Computed values

Within r²SCAN, CaAs2O6 [P-31m] is found to have a molar heat capacity at constant volume at 50 K of 14.4 J/(mol K), a molar heat capacity at constant volume at 100 K of 49.5 J/(mol K), a molar heat capacity at constant volume at 200 K of 113.4 J/(mol K), a molar heat capacity at constant volume at 298 K of 154.8 J/(mol K), a molar heat capacity at constant volume at 600 K of 201.6 J/(mol K) and a molar heat capacity at constant volume at 1000 K of 216.0 J/(mol K).

Within PBEsol+DMFT, NbO₄Sr₂ [#139] is found to have a coefficient of the T-linear term in the electronic heat capacity of 12.495 mJ/(mol K²).

Within r²SCAN, Zr4Pt2N [Fd-3m] is found to have a molar heat capacity at constant volume at 50 K of 49.7 J/(mol K), a molar heat capacity at constant volume at 100 K of 105.0 J/(mol K), a molar heat capacity at constant volume at 200 K of 146.3 J/(mol K), a molar heat capacity at constant volume at 298 K of 160.3 J/(mol K), a molar heat capacity at constant volume at 600 K of 170.8 J/(mol K) and a molar heat capacity at constant volume at 1000 K of 172.9 J/(mol K).

VMoS2Se2 [R3m] (-0.8% biaxial strain in the (0001) plane) was studied in PBEsol+DMFT, where its coefficient of the T-linear term in the electronic heat capacity equals 13.464 mJ/(mol K²).

PaRb₃S₆Tl₂ [#12] was studied in r²SCAN+rVV10, where its energy above the convex hull equals 62 meV/atom, its E_coh per atom equals 3.92 eV atom⁻¹, its electronic DOS g(EF) equals 0.22 per eV per atom, its bare electronic specific heat coefficient γ equals 6.2 mJ/(mol K²), its volumetric mass density equals 5.31 g/cm3 and its ΔEf with SOC equals -1.193 eV atom⁻¹.

Within r²SCAN, HfO₆RuSr₂ [#87] is found to have an energy above the convex hull of 8 meV/atom, an E_coh per atom of 6.17 eV atom⁻¹, an electronic DOS g(EF) of 0.28 per eV per atom, a bare electronic specific heat coefficient γ of 6.7 mJ/(mol K²), a volumetric mass density of 7.10 g/cm3 and a ΔEf with SOC of -2.844 eV atom⁻¹.

ScRuZn2 [I4/mmm] was studied in PET-MAD, by thermodynamic integration, where its melting point predicted by a universal machine-learning interatomic potential equals 1278 K, its ΔH_fus (uMLIP) equals 83.2 kJ/mol and its relative volume change upon melting from a universal machine-learning interatomic potential equals 8.7 %.

CoPTa₄ [#124] was studied in r²SCAN, where its energy above the convex hull equals 109 meV/atom, its E_coh per atom equals 7.13 eV atom⁻¹, its electronic DOS g(EF) equals 0.48 per eV per atom, its bare electronic specific heat coefficient γ equals 6.84 mJ/(mol K²), its volumetric mass density equals 14.58 g/cm3 and its ΔEf with SOC equals -0.489 eV atom⁻¹.

Within PBEsol+DMFT, NbZr₃ [#25] (at the lattice parameters of HfZr₃) is found to have a coefficient of the T-linear term in the electronic heat capacity of 15.388 mJ/(mol K²). Measurements on unstrained Nb0.25Zr0.75 (alloy, Im-3m) find a Sommerfeld coefficient of 6.7 mJ/(mol K²) (polycrystal, arc-melted, annealed at 1000 C).

Au₄MgSn₂Sr [#166] was studied in r²SCAN, where its energy above the convex hull equals 66 meV/atom, its E_coh per atom equals 3.44 eV atom⁻¹, its electronic DOS g(EF) equals 0.31 per eV per atom, its bare electronic specific heat coefficient γ equals 5.92 mJ/(mol K²), its volumetric mass density equals 10.52 g/cm3 and its ΔEf with SOC equals -0.476 eV atom⁻¹.

a CoNi₂Zn(11-20) slab [#166] (t_film = 3.8 Å) was studied in PBEsol+DMFT, where its coefficient of the T-linear term in the electronic heat capacity equals 112.40 mJ/(mol K²).

AlAuTi [#216] was studied in r²SCAN, where its lowest optical phonon frequency at Γ (imaginary shown as negative) equals 228.5 cm^-1, its coefficient of linear expansion at 300 K averaged over the three principal axes equals 7.825 ppm/K, its Grüneisen coefficient at a temperature of 300 K equals 1.523, its heat capacity at 300 K under constant pressure equals 68.85 J/(mol K) and its entropy at 298.15 K equals 86.22 J/(mol K).

ordered SrIn₀.₂₅Ga₀.₇₅ [#25] was studied in r²SCAN, where its energy above the convex hull equals 35 meV/atom, its E_coh per atom equals 2.74 eV atom⁻¹, its electronic DOS g(EF) equals 0.72 per eV per atom, its bare electronic specific heat coefficient γ equals 3.38 mJ/(mol K²) and its volumetric mass density equals 4.29 g/cm3.

a-B₂₅Fe₅₇P₁₈ was studied in r²SCAN (remark: a learned potential made the glass), where its vibrational entropy (300 K) equals 2.73 k_B per atom and its ZPE equals 55.7 meV/atom.

Within PBEsol+DMFT, PtCo3Ga4 [R3] is found to have a coefficient of the T-linear term in the electronic heat capacity of 29.096 mJ/(mol K²).

Within r²SCAN, La₃Mg₄Sn₄ [#71] is found to have an energy above the convex hull of 37 meV/atom, an E_coh per atom of 3.51 eV atom⁻¹, an electronic DOS g(EF) of 0.40 per eV per atom, a bare electronic specific heat coefficient γ of 10.4 mJ/(mol K²), a volumetric mass density of 5.38 g/cm3 and a ΔEf with SOC of -0.635 eV atom⁻¹.

CuC₄N₂H₄Cl₂ [#12] was studied in r²SCAN+rVV10, where its molar heat capacity at constant volume at 50 K equals 36 J/(mol K), its molar heat capacity at constant volume at 100 K equals 79 J/(mol K), its molar heat capacity at constant volume at 200 K equals 124 J/(mol K), its molar heat capacity at constant volume at 298 K equals 155 J/(mol K), its molar heat capacity at constant volume at 600 K equals 224 J/(mol K) and its molar heat capacity at constant volume at 1000 K equals 268 J/(mol K).

Within PBEsol+DMFT, Al₂Mo₃Nb₃ [#155] is found to have a coefficient of the T-linear term in the electronic heat capacity of 21.200 mJ/(mol K²).

Dy₄NiTl [#216] was studied in PBEsol+DMFT at 600 K with a fixed double counting (remark: 4f levels left out), where its DMFT magnetic-ion character of the band-edge states (lesser of the two edge values, 0 if there is no gap or a broad band defines it) equals 0.00 % and its electronic heat capacity coefficient by DMFT equals 15.48 mJ/(mol K²).

Within r²SCAN, AgLa₂Ni₂ [#127] is found to have an energy above the convex hull of 29 meV/atom, an E_coh per atom of 4.27 eV atom⁻¹, an electronic DOS g(EF) of 0.78 per eV per atom, a bare electronic specific heat coefficient γ of 9.25 mJ/(mol K²) and a volumetric mass density of 7.70 g/cm3.

Within r²SCAN, B₂LaRh₂ [#139] is found to have an energy above the convex hull of 36 meV/atom, an E_coh per atom of 6.16 eV atom⁻¹, an electronic DOS g(EF) of 0.30 per eV per atom, a bare electronic specific heat coefficient γ of 3.55 mJ/(mol K²) and a volumetric mass density of 7.93 g/cm3.

AuHf₂P [#166] was studied in r²SCAN, where its energy above the convex hull equals 106 meV/atom, its E_coh per atom equals 5.79 eV atom⁻¹, its electronic DOS g(EF) equals 0.36 per eV per atom, its bare electronic specific heat coefficient γ equals 3.44 mJ/(mol K²), its volumetric mass density equals 12.56 g/cm3 and its ΔEf with SOC equals -0.921 eV atom⁻¹.

Within r²SCAN+rVV10, Co₂SbTe₂ [#194] is found to have an energy above the convex hull of 69 meV/atom, an E_coh per atom of 3.67 eV atom⁻¹, an electronic DOS g(EF) of 0.50 per eV per atom, a bare electronic specific heat coefficient γ of 5.90 mJ/(mol K²), a volumetric mass density of 8.13 g/cm3 and a ΔEf with SOC of -0.108 eV atom⁻¹.

Al₂FeSr [#11] was studied in PBEsol+DMFT, where its coefficient of the T-linear term in the electronic heat capacity equals 29.300 mJ/(mol K²).

Within a learned potential, harmonic, on a structure that the potential relaxed and DFT didn't, LaCuOTe [P4/nmm] (element: Cu) is found to have a MLIP ratio of the top to the bottom of the first phonon gap (1 if gapless) of 1.42, an EZP (ML potential) of 33.2 meV/atom, a MLIP vibrational entropy S_vib at 298 K of 143.2 J/(mol K), a Cu phonon band center (MLIP) of 97 cm^-1 and a one-dimensional root-mean-square displacement of copper at 298 K (MLIP) of 0.150 Å.

RhSc₂Y [#71] was studied in r²SCAN, where its energy above the convex hull equals 61 meV/atom, its E_coh per atom equals 4.90 eV atom⁻¹, its electronic DOS g(EF) equals 0.97 per eV per atom, its bare electronic specific heat coefficient γ equals 9.16 mJ/(mol K²) and its volumetric mass density equals 5.20 g/cm3.

O₁₀Sn₄Ti [#113] was studied in r²SCAN, harmonic, where its r2SCAN ratio of the top to the bottom of the first phonon gap (1 if gapless) equals 1.02, its r2SCAN zero-point vibrational energy equals 71.3 meV/atom and its S_vib(298 K, r2SCAN) equals 264 J/(mol K).

Cu₂GeS₃ (copper germanium sulphide) [#44] was studied in r²SCAN, harmonic, where its r2SCAN zero-point vibrational energy equals 38.3 meV/atom and its S_vib(298 K, r2SCAN) equals 183.6 J/(mol K). Measurements on Cu2GeS3 (Cc) find a standard entropy of 190.3 J/(mol K) (298 K, EMF with Cu4RbCl3I2 solid electrolyte).

RbPO3 [C2/c] was studied in r²SCAN, harmonic, where its r2SCAN ratio of the top to the bottom of the first phonon gap (1 if gapless) equals 1.14, its r2SCAN zero-point vibrational energy equals 82.1 meV/atom and its S_vib(298 K, r2SCAN) equals 110.5 J/(mol K).

Within r²SCAN, BaAu3Si2 [C2/m] is found to have an energy above the convex hull of 16 meV/atom, an E_coh per atom of 4.10 eV atom⁻¹, an electronic DOS g(EF) of 0.24 per eV per atom, a bare electronic specific heat coefficient γ of 3.36 mJ/(mol K²), a volumetric mass density of 9.65 g/cm3 and a ΔEf with SOC of -0.514 eV atom⁻¹.

Within PBEsol+DMFT, Al₆CoGe₂ [#174] (uniaxially strained by -4.5% along [11-20]) is found to have a coefficient of the T-linear term in the electronic heat capacity of 8.640 mJ/(mol K²).

The (010) surface of HfNb11 [Cmmm] (13.9 Å film) was studied in PBEsol+DMFT, where its coefficient of the T-linear term in the electronic heat capacity equals 46.44 mJ/(mol K²).